Simulation summary

At the DFT-r2SCAN level, intermetallic Ba2Pd3AgGa4 in P-4m2, #115 shows an optical dielectric constant (real part, 633 nm) of -12 and an optical dielectric constant (imaginary part, 633 nm) of 15.
According to DFT-HSE06, silver chloride in P63mc, #186 (remark: without LO-TO splitting) has an ω_max(Γ) of 193 cm-1. As measured, AgCl (Fm-3m) has a highest zone-centre phonon of 105 cm⁻¹ (290 K, far-infrared reflection).
According to DFT-r2SCAN, intermetallic ScTi2Cu4 in I4/mmm, #139 has an ε″ (interband, 0.5 eV) of 24, an ε″ (interband, 0.75 eV) of 23, an ε″ (interband, 1 eV) of 35, an ε″ (interband, 1.25 eV) of 24, an ε″ (interband, 1.5 eV) of 25 and an ε″ (interband, 2 eV) of 23.
At the DFT-r2SCAN level, zinc-blende ZnSe in F-43m, #216 (uniaxial [110] strain of +1%) shows a ΔE vs. the undeformed cell of 0.521 meV/atom and a uniaxial stress σ (positive in tension) of 0.807 GPa.
According to DFT-r2SCAN, beta-potassium hexafluoroaluminate in I4/m, #87 has a crystal cohesive energy of 4.57 eV per atom.
At the r2SCAN+U level, Ba3Fe2TiO9 in P63mc shows a u_rms,∥c(Ba, 298 K) of 0.079 Å, a root mean square atomic displacement (Ba, ⊥ c, 298 K) of 0.073 Å, a u_rms,∥c(Fe, 298 K) of 0.062 Å, a root mean square atomic displacement (Fe, ⊥ c, 298 K) of 0.064 Å, a u_rms,∥c(Ti, 298 K) of 0.059 Å and a root mean square atomic displacement (Ti, ⊥ c, 298 K) of 0.062 Å.
According to DFT-PBEsol, intermetallic CaZn2Ga3 in P6/mmm, #191 has a bulk elastic modulus of 62 GPa.
At the DFT-r2SCAN level, MgRh3Al2 in P-3m1 shows a width of the hyperbolic frequency range of 0.00 eV and an interband ε2 averaged over 800–2500 nm of 19.
According to r2SCAN+SOC, intermetallic PtCu2Al2 in P3m1, #156 has an electronic density of states near the Fermi level (within about 0.4 eV) of 0.316 states/eV per atom.
According to B3PW91, Cd4Hg3S6Se in R3m, #160 (at 1 gigapascals) has a calculated minimum direct band gap of 1.028 eV.
At the r2SCAN+U level, VSb3(PO4)4 in Pm, #6 shows an average spin moment per V atom including induced moments of 2 μ_B.
According to DFT-r2SCAN, intermetallic MgRhZn in Amm2, #38 has an optical dielectric constant (real part, 633 nm) of -5.1 and an optical dielectric constant (imaginary part, 633 nm) of 18.
At the DFT-r2SCAN level, Li5PS4F2 in Amm2 shows a formation energy relative to the convex hull of 53 meV/atom, a cohesive energy of 3.79 eV per atom and a mass per unit volume of 2.15 g cm⁻³.
According to DFT-HSE06, BaMoF6 (barium molybdenum fluoride) in R-3, #148 has a magnitude of the largest Mo magnetic moment within atomic spheres of 1.12 μ_B.
According to DFT-r2SCAN, Hg4OF6 in P63mc, #186 has a mercury phonon band centre of 86 cm-1, an oxygen phonon band centre of 445 cm-1 and a fluorine phonon band centre of 214 cm-1.
According to DFT-r2SCAN, Cu2HgSnS4 (copper mercury tin sulfide) in Pmn21, #31 has a one-dimensional rms displacement of Cu atoms at 298 K of 0.133 Å, a one-dimensional rms displacement of Hg atoms at 298 K of 0.145 Å, a one-dimensional rms displacement of Sn atoms at 298 K of 0.100 Å and a one-dimensional rms displacement of S atoms at 298 K of 0.107 Å.
At the r2SCAN+rVV10 level, CaAg2SnS4 (calcium silver tin sulfide) in I-42m, #121 shows a formation energy relative to the convex hull of 80 meV/atom, a cohesive energy of 3.83 eV per atom, a mass per unit volume of 4.15 g cm⁻³ and a ΔEf with SOC of -0.789 eV per atom.
At the DFT-r2SCAN level, intermetallic MnRh5Ir2 in I4/mmm, #139 shows a shear modulus G of 156 GPa, an E of 390 GPa, a Poisson's ratio ν of 0.25, a mass per unit volume of 14.3 g cm⁻³, an incompressibility K of 262 GPa and an elastic anisotropy index Aᵁ of 0.26.
At the DFT-HSE06 level, MgCoRhGe (magnesium cobalt rhodium germanide) in F-43m, #216 shows a calculated energy band gap of 0.00 eV.
At the r2SCAN+rVV10 level, an Al substitutional on Zn in Sr3ZnN (strontium zinc nitride) in R-3m, #166 (1 out of 7) shows a substitutional energy of -0.19 eV.
According to r2SCAN+rVV10 and r2SCAN, Cd2Zn2TeSe3 in C2, #5 (remark: signs depend on the cell's orientation) has an e14 component of the piezoelectric stress tensor of -0.06 C/m2, an e16 component of the piezoelectric stress tensor of 0.11 C/m2, an e21 component of the piezoelectric stress tensor of 0.12 C/m2, an e22 component of the piezoelectric stress tensor of 0.02 C/m2, an e23 component of the piezoelectric stress tensor of -0.09 C/m2 and an e25 component of the piezoelectric stress tensor of -0.07 C/m2.
According to DFT-r2SCAN, intermetallic Sr3Au2In3 in Cmcm, #63 has a partial DOS of Sr 4d states at EF per eV and Sr atom of 0.61, a partial DOS of Au 5d states at EF per eV and Au atom of 0.094, a partial DOS of In 5s states at EF per eV and In atom of 0.044 and a partial DOS of In 5p states at EF per eV and In atom of 0.90.
At the r2SCAN+rVV10 shifted to the HSE06 gap level, Rb2AgBrCl6 in I4/mmm, #139 shows a zero-frequency electronic refractive index of 3.78, an electronic dielectric constant of 14.3, a long-wavelength birefringence of 2.488, a double refraction for 589 nm light of 0.235, a threshold energy for direct absorption of 1 per micrometer of 0.77 eV and a calculated absorption onset energy minus bandgap of 0.04 eV.
According to r2SCAN + SOC, Cs2PbO3 (cesium lead oxide) in Cmcm, #63 has a spin-splitting energy ΔE (VB) of 0.00 meV, a spin-splitting parameter α of the valence band of 0.00 eV Å, a conduction-band spin splitting of 0.00 meV and a spin-splitting parameter α of the conduction band of 0.00 eV Å.